## BaNb₇O₉ (space group P4/mmm)
DFT-PBEsol results
formation enthalpy: -2.39 eV per atom

## BaRu₄B₄ (space group P4₂/n)
DFT-r2SCAN results
maximum ρλ over the transport axes: 23.9 ×10⁻¹⁶ Ω m²

## Hg5S4Se (space group I4/mmm)
DFT-r2SCAN results
density of states within about 0.2 eV of the Fermi energy: 0.443 states/eV per atom

## ScFe3 (space group R-3m)
DFT-r2SCAN results
remark: metallic, and in good metals electrons carry most of the heat
B/G ratio: 1.88
longitudinal speed of sound: 5.80 km/s
transverse sound velocity: 3.24 km/s
Debye-averaged speed of sound: 3.60 km/s
Θ_D: 442 K
κ_min: 1.2 W/(m K)

## CaZn₂AlSi (space group I4̄m2)
DFT-PBEsol results
lowest ω_opt(Γ) (< 0 if imaginary): 103.9 cm^-1

## B2TeS2 (space group P-1)
r2SCAN+rVV10 results
theoretical density: 3.63 g/cm3
energy above the lowest-energy combination of other phases: 25 meV/atom
crystal binding energy relative to isolated atoms: 4.62 eV per atom

## MnRuGe (space group P-62m)
DFT-r2SCAN results
abs(C_Q) for Ru: 39.9 MHz
highest Ru NQR frequency: 11.9 MHz

## BaPtPuS₃ (space group Cmcm)
r2SCAN shifted to the HSE06 gap results
refractive index in the long-wavelength limit: 3.39
ε_∞: 11.5
refractive index at 589 nm: 3.02
zero-frequency electronic birefringence Δn(0): 0.643
birefringence Δn at 589 nm: 0.508
direct absorption edge (α = 1 μm⁻¹): 0.73 eV

## Ir5CuAl4 (space group P4/mmm), -0.5% biaxial strain in the (001) plane
DFT-r2SCAN results
(001) out-of-plane strain: 0.440 %

## Cs₂ZnPdF₆ (space group Fm3̄m)
r2SCAN shifted to the HSE06 gap results
direct absorption edge (α = 10 μm⁻¹): 4.00 eV
α at 589 nm (direct transitions only): 0.00 per μm
ideal PCE at 0.5 μm absorber thickness (direct transitions only): 0.6 %

## MgAgSb (space group P63mc)
PET-OMAD-S (machine-learned potential) results
lowest ω_opt(Γ) (< 0 if imaginary): 46.81 cm^-1

## MgBeCd₂Te₄ (space group P3m1)
PET-MAD-S 1.6 (machine-learned potential) results
cell volume per atom: 31.6 A^3/atom

## MgCdZn₂Te₄ (space group I4̄2m), Co-on-Mg substitution (Co_Mg)
r2SCAN+rVV10 with HSE06 band edges results
remark: further charges may be stable
no-phonon line energy for hole trapping by the defect in charge state -1: 1.62 eV
lattice relaxation energy for hole capture by the -1 charge state: 0.17 eV
average vibrational quantum for hole capture by a center of charge -1: 16 meV
lower bound on the electron–phonon coupling strength (Huang–Rhys S) for hole capture at defect charge -1: 10.7
classical hole capture barrier from the configuration coordinate diagram (initial charge -1): 3.03 eV
PL band maximum ħω_max for radiative capture of a VBM hole in charge state -1: 1.45 eV

## LiAg4Zn4 (space group I4/mmm)
HISS results
cell volume per atom: 15.8 A^3/atom

## PtCr₂O₈ (space group C2/m), at 300 K
r2SCAN+rVV10 results
intragranular κ_lat along the a axis (grain size 100 nm): 2.2 W/(m K)
b-axis lattice thermal conductivity of a single 100 nm grain: 5.5 W/(m K)
c-axis lattice thermal conductivity of a single 100 nm grain: 0.86 W/(m K)

## ZnHgSeTe (space group P3m1)
PET-OMAD-S (machine-learned potential) results
lowest ω_opt(Γ) (< 0 if imaginary): 20.43 cm^-1

## K₃Sr(PO₄)₂ (space group C2/m)
DFT-r2SCAN results
calculated min. direct gap: 1.14 eV

## Sc₂HfTe₄ (space group Cmmm), +2% biaxial strain in the (001) plane, other dimensions held
SevenNet-0 (machine-learned potential) results
lowest ω_opt(Γ) (< 0 if imaginary): -39.64 cm^-1

## amorphous Hf58Al25Ta17 oxide
r2SCAN+rVV10 results
remark: a learned potential made the glass; this method failed its lab check; its conductivities tend to be low
Allen–Feldman thermal conductivity κ_AF at T = 600 K: 0.989 W/(m K)

## KInThBr6 (space group P-31c)
r2SCAN+rVV10 results
distance between the nearest thorium and bromine atoms: 2.84 Å
distance between the nearest indium and bromine atoms: 3.25 Å
distance between the nearest potassium and bromine atoms: 3.26 Å

## Tb₃Co₂Ge₄ (space group C2/m)
DFT-r2SCAN results
electron occupation of the 5d subshell per terbium atom: 2.3
Tb 5d-band center vs. E_F (occupied states): -2.62 eV
electron occupation of the 3d subshell per cobalt atom: 7.9
Co 3d-band center vs. E_F (occupied states): -2.10 eV
electron occupation of the 4s subshell per germanium atom: 1.4
Ge 4s-band center vs. E_F (occupied states): -8.94 eV

## monoclinic Cu2GeS3 (space group Cc), Cu 2p core level, reference: copper, in space group 225
DFT-r2SCAN results
VBM-referenced binding energy (BE): 932.49 eV
core-electron binding energy shift (ΔCEBE): -0.21 eV
initial-state component of the XPS chemical shift: -0.97 eV
final-state screening contribution to the chemical shift: 0.76 eV

## Mg₂RuH₆ (space group Fm3̄m)
WC results
remark: doubtful
orientationally averaged effective hole mass (harmonic average): 7.998 m0

## crystalline NbTi on amorphous HfO2 with 7 O/nm² between them
r2SCAN with HSE06 band edges results
remark: a learned potential made the glass; doubtful
hole injection barrier: 4.239 eV

## cubic Sc₂O₃, H in an interstitial position (Hᵢ)
DFT-HSE06 results
metastable (+1/0) CTL above the VBM: 5.40 eV
metastable (+1/0) CTL below the CBM: 0.30 eV
metastable (0/−1) CTL above the VBM: 2.19 eV
metastable (0/−1) CTL below the CBM: 3.51 eV

## Ta₂PdSe₂S₄ (space group C2/m), at 600 K
r2SCAN+rVV10 results
median heat-carrier speed in the least thermally conductive direction: 1.1 km/s
median phonon lifetime (heat-carrying modes, minimum-κ direction): 40 ps

## PdGa₄Al (space group I4/mcm)
DFT-r2SCAN results
density of states at the Fermi energy: 0.16 per eV per atom

## Ca2Pt5Si3 (space group Ibam)
DFT-r2SCAN results
C_abs/V of a small sphere in water (400–700 nm): 22 μm²/μm³
C_abs/V of a small sphere in water (700–1350 nm): 5.7 μm²/μm³

## GeS (space group P4₂/mnm)
DFT-r2SCAN results
calculated min. direct gap: 0.21 eV
experiment: GeS (Pnma): smallest direct gap = 1.6 eV (single crystal, room-temperature absorption)

## Na₄Ni₅(PO₄)₂(P₂O₇)₂ (space group P2₁/c)
r2SCAN+U results
saturation magnetic polarisation J_s: 0.055 T

## K₂Na₄Be₂O₅ (space group P4₂/mnm), electron transport
r2SCAN with spin–orbit coupling results
Seebeck coefficient S at T = 600 K and doping concentration 1e+18 cm⁻³: -480 μV/K
Seebeck coefficient S at T = 600 K and doping concentration 1e+19 cm⁻³: -285 μV/K
Seebeck coefficient S at T = 600 K and doping concentration 1e+20 cm⁻³: -116 μV/K

## LiAuI₄ (space group P2₁/c)
r2SCAN and r2SCAN+rVV10 results
maximum polar LO phonon wavenumber: 249 cm^-1